1. BaAg2SiSe4 (I222): r2SCAN+rVV10 and r2SCAN (remark: signs depend on the cell's orientation) piezoelectric stress constant (e14) -0.01 C/m2, piezoelectric stress constant (e25) 0.14 C/m2, piezoelectric stress constant (e36) 0.03 C/m2
2. Ni2Cu2AuZn2 (C2/m): r2SCAN volume-normalised absorption cross-section of a small spherical particle in water over 400–700 nm 18 μm²/μm³, volume-normalised absorption cross-section of a small spherical particle in water over 700–1350 nm 5.4 μm²/μm³
3. BiClF8 (P-1): r2SCAN+rVV10 hole effective mass along a direction 23° from [1−1−1] 14 mₑ, hole effective mass along a direction 11° from [1−11] 20 mₑ, hole effective mass along a direction 5° from [110] 47 mₑ
4. Pd4NiCuSn2 (Pmmm): r2SCAN density of states N(E) averaged over approximately EF ± 0.2 eV 0.390 states/eV per atom
5. ScNb2Ru5B2 (Cmmm): r2SCAN electric field gradient (EFG) Vzz at scandium nuclei -1.74 ×10²¹ V/m², EFG asymmetry parameter η at the Sc site 0.80, size of the Sc NMR quadrupolar coupling CQ 9.27 MHz, frequency of the uppermost Sc NQR line 1.85 MHz
6. Sc2NiAl3 (P6_3/mmc): r2SCAN ε2^inter(3 eV) 14, ε2^inter(5 eV) 11
7. PbSn11S24 (R-3): HSE06+D3 net spin moment 0.00 Bohr magnetons per atom
8. In2TaAsO8 (Cmmm): LDA calculated band gap Eg 0.94 eV
9. SrGaF5 (C2/c): r2SCAN rms displacement of Sr along the a axis at 298 K 0.093 Å, rms displacement of Sr along the b axis at 298 K 0.092 Å, rms vibrational amplitude of strontium in the c direction at 298 K 0.092 Å, rms displacement of Ga along the a axis at 298 K 0.089 Å, rms displacement of Ga along the b axis at 298 K 0.083 Å, rms vibrational amplitude of gallium in the c direction at 298 K 0.086 Å
10. Fe9Rh4Pd3 (Pm-3m): r2SCAN ρ 9.53 g cm⁻³, E_hull (compound itself excluded from the hull) 72 meV atom⁻¹, cohesive energy Ec 4.87 eV atom⁻¹, electronic density of states at the Fermi level N(EF) 0.94 per eV per atom
11. MoP2 (C2/m), +3% isotropic strain within the (001) plane: r2SCAN cell length a 8.733 Å, length of lattice vector b 3.265 Å, c lattice constant 7.413 Å, ρ 5.735 g cm⁻³, mean distance to the closest neighbouring atom 2.424 Å, smallest first-neighbour distance of phosphorus 2.236 Å [measured: MoP2 (C2/m): c = 7.472 Å (X-ray diffraction, on the paper's own axes)]
12. Sr3CaSe4 (Cmmm): r2SCAN and r2SCAN+rVV10 static dielectric constant ε0 10.5
13. V2MnRh (P4/mmm): r2SCAN wavelength of the reflectance dip 420 nm, reflectivity at the dip wavelength 49 %
14. CaLa2MnO6 (R-3): r2SCAN+U electric field gradient (EFG) Vzz at calcium nuclei 2.65 ×10²¹ V/m², EFG asymmetry parameter η at the Ca site 0.00, size of the Ca NMR quadrupolar coupling CQ 2.61 MHz, frequency of the uppermost Ca NQR line 0.559 MHz, electric field gradient (EFG) Vzz at lanthanum nuclei 13.9 ×10²¹ V/m², EFG asymmetry parameter η at the La site 0.00
15. Zr5B6 (Cmmm): r2SCAN energy above the convex hull 49 meV atom⁻¹, cohesive energy Ec 6.78 eV atom⁻¹, ρ 6.22 g cm⁻³
16. TiSn3O8 (Immm), +1% isotropic strain within the (001) plane: PBEsol cell volume per atom 12.0 Å3/atom